* Bi₂Se₃(0001) with a ScAl₃(111) overlayer: r2SCAN+rVV10 (remark: this method failed a lab check: work of separation) interfacial work of separation 0.71 J m⁻²
* Zr2FeCo (space group P4/mmm): r2SCAN with spin–orbit coupling spin magnetisation 0.24 T
* Pd₂Bi₃ (space group R-3c): r2SCAN+rVV10 mean Bader charge on palladium atoms -0.50 e, mean Bader charge on bismuth atoms 0.33 e
* Na2ZnBr4 (space group Pnma): r2SCAN+rVV10 and r2SCAN vibrational frequency with the highest IR intensity 145 cm^-1, integrated IR intensity (strongest peak) 99.6 km/mol, sum of infrared (IR) band intensities 652 km/mol, highest infrared-active longitudinal optical mode frequency 249 cm^-1
* Zr2CuZn16 (space group R3m): r²SCAN absorption cross section per particle volume (C_abs/V) for a small sphere immersed in water, 400 to 700 nm 10 μm²/μm³, absorption cross section per particle volume (C_abs/V) for a small sphere immersed in water, 700 to 1350 nm 5.1 μm²/μm³
* monoclinic cobalt diarsenide, C atom occupying an As lattice site, site 4e at 0.16 0.13 0.83, in the growth that favours it most: r2SCAN with HSE06 band edges E_f(q = 0, EF = E_VBM) 3.59 eV, E_f(q = -1, EF = E_VBM) 3.60 eV
* AgTaS3 (space group Cmcm): r²SCAN calculated band-gap energy (incl. SOC) 0.00 eV
* 1L-CH/1L-SiH: r2SCAN+rVV10 interfacial binding energy (Eb) 8.59 meV Å⁻², vdW gap width 2.01 Å, interface dipole potential step -0.0209 eV
* V₃Mo₂Ru (space group P4/mmm): r²SCAN principal component of the electric field gradient at the molybdenum site 2.51 ×10²¹ V/m², EFG asymmetry (Mo) 0.00, magnitude of CQ(Mo) 1.33 MHz, maximum molybdenum nuclear quadrupole resonance (NQR) frequency 0.400 MHz, principal component of the electric field gradient at the ruthenium site -4.97 ×10²¹ V/m², EFG asymmetry (Ru) 0.00
* SrSiO₃ (strontium metasilicate) (space group Pm-3m), (211) face: r²SCAN γ_surf 0.52 J m⁻²
* BiSeBr (bismuth selenobromide) (space group Pnma): r2SCAN+rVV10 c-axis hole effective mass 0.84 m0, m*h,b 1.3 m0, hole effective mass along [100] 2.0 m0
* VPt (space group P4/mmm), +4.5% biaxial strain in the (100) plane: LDA cell volume per atom 14.5 Å3/atom; vs experimental value: unstrained VPt (P4/mmm): volume 14.08 Å³/atom (diffraction)
* CuPt-ordered Ga2AsP (space group R3m), electrons: HSE06 with spin–orbit coupling Seebeck coefficient (1e+18 cm⁻³ doping, 600 K) -566 uV/K, Seebeck coefficient (1e+19 cm⁻³ doping, 600 K) -379 uV/K, Seebeck coefficient (1e+20 cm⁻³ doping, 600 K) -222 uV/K, Seebeck coefficient (1e+21 cm⁻³ doping, 600 K) -95 uV/K
* MoC4O4F6 (space group P-1): r2SCAN+U+rVV10 centroid of the Mo-projected phonon DOS 189 cm^-1, centroid of the C-projected phonon DOS 995 cm^-1, centroid of the O-projected phonon DOS 530 cm^-1, centroid of the F-projected phonon DOS 383 cm^-1
* Pd₆Ga₂P (space group P-62m): r²SCAN density of states at the Fermi level 0.33 per eV per atom
* Al2TiI4Br4 (space group C2/m): r2SCAN+U+rVV10 ΔE_hull 1 meV per atom, calculated density 4.02 g/cm³, SOC-corrected formation energy -1.049 eV per atom
* NbPdS₂ (space group P-6m2): AM05 D(E) averaged from about 0.2 eV below to about 0.2 eV above EF 0.500 states/eV per atom, avg. Fermi velocity vF 3.506 10⁵ m/s
* Cu₂CdSiSe₄(010) with a NiTe₂(0001) overlayer: r2SCAN+rVV10 (remark: this method failed a lab check: work of separation) interfacial work of separation 0.45 J m⁻²
* La3Y13O24 (space group C2): r²SCAN stiffness coefficient c44 69.1 GPa, stiffness coefficient c55 49.9 GPa, stiffness coefficient c66 63.4 GPa, stiffness coefficient c15 0.9 GPa, stiffness coefficient c25 0.4 GPa, stiffness coefficient c35 0.8 GPa
* Pb₂CuPaS₅ (space group Cmc2₁): r²SCAN ΔE_hull 0.0 meV per atom, cohesion energy 4.48 eV per atom, calculated density 6.65 g/cm³, SOC-corrected formation energy -1.020 eV per atom
* RbMnSbTe₃ (space group P2₁/m): r2SCAN+rVV10 distance between the nearest manganese and tellurium atoms 2.71 Å, distance between the nearest antimony and tellurium atoms 2.86 Å, distance between the nearest rubidium and tellurium atoms 3.68 Å
* LiBaB₃S₆ (space group Cc): r2SCAN+rVV10 largest principal value of the r2SCAN BTE lattice thermal conductivity tensor at room temperature 0.78 W m-1 K-1
* MnAl2I2Br6 (space group C2/m): r2SCAN+U+rVV10 effective mass of conduction electrons along a direction inclined 3° to the reciprocal lattice vector a* 19 m0
* Zr₂CdC (space group P6₃/mmc): r²SCAN ΔEf -0.63 eV per atom